Calculated properties

Sc3S2 in R-3m by DFT-r2SCAN → vibrational entropy (50 K) 6.5 J/(mol K), vibrational entropy (100 K) 33.5 J/(mol K), vibrational entropy (200 K) 89.5 J/(mol K), vibrational entropy (298 K) 132.5 J/(mol K), vibrational entropy (600 K) 214.5 J/(mol K), vibrational entropy (1000 K) 277.5 J/(mol K)
YPt2B2C in No. 139 by DFT-r2SCAN → vibrational entropy (50 K) 17.4 J/(mol K), vibrational entropy (100 K) 51.6 J/(mol K), vibrational entropy (200 K) 110.4 J/(mol K), vibrational entropy (298 K) 154.8 J/(mol K), vibrational entropy (600 K) 245.4 J/(mol K), vibrational entropy (1000 K) 318.0 J/(mol K)
Nd2Cu2Cd in No. 65 by DFT-r2SCAN → vibrational entropy (50 K) 41.0 J/(mol K), vibrational entropy (100 K) 101.5 J/(mol K), vibrational entropy (200 K) 179.5 J/(mol K), vibrational entropy (298 K) 228.0 J/(mol K), vibrational entropy (600 K) 314.0 J/(mol K), vibrational entropy (1000 K) 377.5 J/(mol K)
V23C6 in No. 225 by DFT-r2SCAN → vibrational entropy (50 K) 20 J/(mol K), vibrational entropy (100 K) 116 J/(mol K), vibrational entropy (200 K) 371 J/(mol K), vibrational entropy (298 K) 589 J/(mol K), vibrational entropy (600 K) 1041 J/(mol K), vibrational entropy (1000 K) 1398 J/(mol K)
SrFe2OS2 in Pmmn by DFT-r2SCAN → vibrational entropy (50 K) 15.6 J/(mol K), vibrational entropy (100 K) 52.8 J/(mol K), vibrational entropy (200 K) 120.6 J/(mol K), vibrational entropy (298 K) 171.0 J/(mol K), vibrational entropy (600 K) 268.8 J/(mol K), vibrational entropy (1000 K) 343.8 J/(mol K)
Cu2GaAlSe4 in No. 82 by DFT-r2SCAN → vibrational entropy (50 K) 35.2 J/(mol K), vibrational entropy (100 K) 100.0 J/(mol K), vibrational entropy (200 K) 204.8 J/(mol K), vibrational entropy (298 K) 276.8 J/(mol K), vibrational entropy (600 K) 411.2 J/(mol K), vibrational entropy (1000 K) 512.0 J/(mol K)
La2SiO4Te in No. 57 by DFT-r2SCAN → vibrational entropy (50 K) 20.0 J/(mol K), vibrational entropy (100 K) 62.4 J/(mol K), vibrational entropy (200 K) 136.8 J/(mol K), vibrational entropy (298 K) 194.4 J/(mol K), vibrational entropy (600 K) 313.6 J/(mol K), vibrational entropy (1000 K) 410.4 J/(mol K)
BaGe(AsO4)2 in No. 12 by DFT-r2SCAN → vibrational entropy (50 K) 22 J/(mol K), vibrational entropy (100 K) 66 J/(mol K), vibrational entropy (200 K) 157 J/(mol K), vibrational entropy (298 K) 235 J/(mol K), vibrational entropy (600 K) 407 J/(mol K), vibrational entropy (1000 K) 550 J/(mol K)
BaGd2NiO5 in No. 71 by r2SCAN+U → vibrational entropy (50 K) 20.7 J/(mol K), vibrational entropy (100 K) 69.3 J/(mol K), vibrational entropy (200 K) 161.1 J/(mol K), vibrational entropy (298 K) 232.2 J/(mol K), vibrational entropy (600 K) 375.3 J/(mol K), vibrational entropy (1000 K) 486.0 J/(mol K)
NaScS2 in No. 166 by DFT-r2SCAN → vibrational entropy (50 K) 5.6 J/(mol K), vibrational entropy (100 K) 27.6 J/(mol K), vibrational entropy (200 K) 74.8 J/(mol K), vibrational entropy (298 K) 109.6 J/(mol K), vibrational entropy (600 K) 176.0 J/(mol K), vibrational entropy (1000 K) 226.0 J/(mol K)
SrCaW2O8 in No. 119 by DFT-r2SCAN → vibrational entropy (50 K) 35 J/(mol K), vibrational entropy (100 K) 100 J/(mol K), vibrational entropy (200 K) 214 J/(mol K), vibrational entropy (298 K) 299 J/(mol K), vibrational entropy (600 K) 475 J/(mol K), vibrational entropy (1000 K) 619 J/(mol K)
MgMnVF6 in No. 102 by r2SCAN+U → vibrational entropy (50 K) 10.8 J/(mol K), vibrational entropy (100 K) 47.7 J/(mol K), vibrational entropy (200 K) 131.4 J/(mol K), vibrational entropy (298 K) 200.7 J/(mol K), vibrational entropy (600 K) 343.8 J/(mol K), vibrational entropy (1000 K) 455.4 J/(mol K)
Cs2NaCo(CN)6 in No. 14 by DFT-r2SCAN → vibrational entropy (50 K) 77 J/(mol K), vibrational entropy (100 K) 171 J/(mol K), vibrational entropy (200 K) 317 J/(mol K), vibrational entropy (298 K) 426 J/(mol K), vibrational entropy (600 K) 650 J/(mol K), vibrational entropy (1000 K) 830 J/(mol K)
LiDyS2 in R-3m by DFT-r2SCAN → vibrational entropy (50 K) 11.2 J/(mol K), vibrational entropy (100 K) 37.6 J/(mol K), vibrational entropy (200 K) 87.6 J/(mol K), vibrational entropy (298 K) 123.2 J/(mol K), vibrational entropy (600 K) 190.0 J/(mol K), vibrational entropy (1000 K) 240.4 J/(mol K)
Gd2Zr2O7 pyrochlore by DFT-r2SCAN → vibrational entropy (50 K) 25 J/(mol K), vibrational entropy (100 K) 75 J/(mol K), vibrational entropy (200 K) 173 J/(mol K), vibrational entropy (298 K) 253 J/(mol K), vibrational entropy (600 K) 422 J/(mol K), vibrational entropy (1000 K) 557 J/(mol K)
InAl2Sb3 in Cc by r2SCAN+rVV10 → vibrational entropy (50 K) 34.2 J/(mol K), vibrational entropy (100 K) 84.6 J/(mol K), vibrational entropy (200 K) 162.6 J/(mol K), vibrational entropy (298 K) 216.0 J/(mol K), vibrational entropy (600 K) 316.2 J/(mol K), vibrational entropy (1000 K) 391.8 J/(mol K)
Sr4SeS3 in No. 123 by r2SCAN+rVV10 → vibrational entropy (50 K) 28.0 J/(mol K), vibrational entropy (100 K) 96.8 J/(mol K), vibrational entropy (200 K) 208.0 J/(mol K), vibrational entropy (298 K) 281.6 J/(mol K), vibrational entropy (600 K) 417.6 J/(mol K), vibrational entropy (1000 K) 519.2 J/(mol K)
monoclinic WO3 in P21/c by DFT-r2SCAN → vibrational entropy (50 K) 5.6 J/(mol K), vibrational entropy (100 K) 19.2 J/(mol K), vibrational entropy (200 K) 50.0 J/(mol K), vibrational entropy (298 K) 76.0 J/(mol K), vibrational entropy (600 K) 133.6 J/(mol K), vibrational entropy (1000 K) 181.2 J/(mol K); vs measured: standard entropy 75.92 J/(mol K) (298.15 K, evaluated compilation)
CuMnHfS4 in No. 74 by DFT-r2SCAN → vibrational entropy (50 K) 22.4 J/(mol K), vibrational entropy (100 K) 69.3 J/(mol K), vibrational entropy (200 K) 154.0 J/(mol K), vibrational entropy (298 K) 214.2 J/(mol K), vibrational entropy (600 K) 330.4 J/(mol K), vibrational entropy (1000 K) 418.6 J/(mol K)
SrRuTeO6 in No. 149 by DFT-r2SCAN → vibrational entropy (50 K) 15.3 J/(mol K), vibrational entropy (100 K) 49.5 J/(mol K), vibrational entropy (200 K) 120.6 J/(mol K), vibrational entropy (298 K) 180.9 J/(mol K), vibrational entropy (600 K) 315.0 J/(mol K), vibrational entropy (1000 K) 424.8 J/(mol K)
La4N2S3 in C2/m by r2SCAN+rVV10 → vibrational entropy (50 K) 27.0 J/(mol K), vibrational entropy (100 K) 89.1 J/(mol K), vibrational entropy (200 K) 196.2 J/(mol K), vibrational entropy (298 K) 272.7 J/(mol K), vibrational entropy (600 K) 420.3 J/(mol K), vibrational entropy (1000 K) 532.8 J/(mol K)
wurtzite LiCl by DFT-r2SCAN → vibrational entropy (50 K) 6.0 J/(mol K), vibrational entropy (100 K) 18.0 J/(mol K), vibrational entropy (200 K) 40.0 J/(mol K), vibrational entropy (298 K) 56.6 J/(mol K), vibrational entropy (600 K) 89.0 J/(mol K), vibrational entropy (1000 K) 114.0 J/(mol K); vs measured: LiCl (Fm-3m): standard entropy 59.3 J/(mol K) (powder, 298.15 K, low-temperature calorimetry)
TiFeRuGe in No. 216 by DFT-r2SCAN → vibrational entropy (50 K) 3.6 J/(mol K), vibrational entropy (100 K) 21.6 J/(mol K), vibrational entropy (200 K) 66.4 J/(mol K), vibrational entropy (298 K) 100.4 J/(mol K), vibrational entropy (600 K) 166.4 J/(mol K), vibrational entropy (1000 K) 216.4 J/(mol K)
VPt3 in No. 221 by DFT-r2SCAN → vibrational entropy (50 K) 14.8 J/(mol K), vibrational entropy (100 K) 51.6 J/(mol K), vibrational entropy (200 K) 108.4 J/(mol K), vibrational entropy (298 K) 145.6 J/(mol K), vibrational entropy (600 K) 214.0 J/(mol K), vibrational entropy (1000 K) 264.4 J/(mol K)